{"formula": "BiSc3Sb2", "sg": "C2/c", "xc": "r²SCAN+rVV10", "absorption of a small sphere in water (400 to 700 nm) [μm²/μm³]": 12, "absorption of a small sphere in water (700 to 1350 nm) [μm²/μm³]": 4.2}
{"formula": "AlSiO3", "sg": "P-31m", "case": "N_{O} center", "xc": "r²SCAN with HSE06 band edges", "remark": "further charges may be stable", "zero phonon line (electron capture at charge 0) [eV]": 4.55, "relaxation energy (electron capture at charge 0) [eV]": 1.19, "mean phonon energy (electron capture at charge 0) [meV]": 84, "lower bound on the Huang Rhys factor (electron capture at charge 0)": 14.1, "classical barrier to nonradiative capture (electron capture at charge 0) [eV]": 2.36, "emission peak if radiative (electron capture at charge 0) [eV]": 3.35}
{"formula": "CaPt4Bi", "sg": "F-43m", "xc": "r2SCAN", "states at Fermi level with spin-orbit coupling [per eV per atom]": 0.57}
{"formula": "MgZnSe2", "sg": "R-3m", "case": "-2% biaxial strain in the (0001) plane", "xc": "PBEsol", "remark": "without LO-TO splitting", "highest zone-center phonon frequency [cm-1]": 279}
{"formula": "ScLiO2", "sg": "I41/amd", "case": "C_{O} center", "xc": "r²SCAN with HSE06 band edges", "transition level above valence band (+1/0) [eV]": 2.70, "transition level below conduction band (+1/0) [eV]": 3.06, "transition level above valence band (0/-1) [eV]": 3.20, "transition level below conduction band (0/-1) [eV]": 2.55, "transition level above valence band (-1/-2) [eV]": 3.77, "transition level below conduction band (-1/-2) [eV]": 1.98}
{"formula": "Ga4In3P6As", "sg": "R3m", "xc": "HSE06", "lattice constant a [Å]": 4.017, "lattice constant c [Å]": 69.14, "density [g/cm³]": 4.559, "mean distance to the nearest neighbour [Å]": 2.417, "shortest distance from As to its first shell of neighbours [Å]": 2.462, "longest distance from As to its first shell of neighbours [Å]": 2.633}
{"formula": "ordered InSb0.5As0.5", "sg": "P4/nmm", "case": "2 + 2 superlattice", "xc": "PBEsol", "bulk modulus [GPa]": 62}
{"formula": "FeCuSe2", "sg": "P-42m", "xc": "optB86b-vdW", "volume [Å³/atom]": 20.3, "experimental value": "FeCuSe2 (P-42c): volume = 21.12 Å³/atom (diffraction)"}
{"formula": "TiZn3–ZnO(0001) interface", "xc": "r2SCAN", "interface energy [J/m²]": -1.33}
{"formula": "ordered Cd0.2Zn0.8Te0.8Se0.2", "sg": "Imm2", "xc": "r²SCAN+rVV10", "energy above hull [meV/atom]": 13, "cohesive energy [eV/atom]": 2.65, "density [g/cm³]": 5.69, "formation energy with spin-orbit coupling [eV/atom]": -0.569}
{"formula": "AlRh7", "sg": "Fm-3m", "case": "neutral V_{Rh} center (next to 2 Al and 10 Rh), 32-atom cell", "xc": "mBEEF", "density of states within about 0.4 eV of the Fermi level [states/eV per atom]": 0.937}
{"formula": "YLaBa3S6", "sg": "R-3c", "case": "at 600 K", "xc": "r²SCAN+rVV10", "lattice thermal conductivity (a) [W/(m K)]": 0.79, "lattice thermal conductivity (b) [W/(m K)]": 0.79, "lattice thermal conductivity (c) [W/(m K)]": 1.3}
{"formula": "ordered Cd0.25Zn0.75S", "sg": "P-43m", "case": "V_{S} center", "xc": "r²SCAN with HSE06 band edges", "remark": "further charges may be stable", "emission width at 300 K (hole capture at charge +1) [eV]": 0.57}
{"formula": "Bi2In2S5O", "sg": "P1", "case": "-2.25% biaxial strain in the (010) plane, other dimensions held", "xc": "r2SCAN", "mean distance to the nearest neighbour [Å]": 2.363, "shortest distance from O to its first shell of neighbours [Å]": 2.103, "longest distance from O to its first shell of neighbours [Å]": 2.293}
{"formula": "CuTbB5O10", "sg": "Ibam", "case": "at 600 K", "xc": "r2SCAN", "lattice thermal conductivity within one 100 nm grain (a) [W/(m K)]": 1.3, "lattice thermal conductivity within one 100 nm grain (b) [W/(m K)]": 2.6, "lattice thermal conductivity within one 100 nm grain (c) [W/(m K)]": 4.9}
{"formula": "scheelite-type VGdO4", "xc": "r²SCAN+U", "volume [Å³/atom]": 12.2, "experimental value": "VGdO4 (I41/amd): volume = 13.86 Å³/atom (293 K, diffraction)"}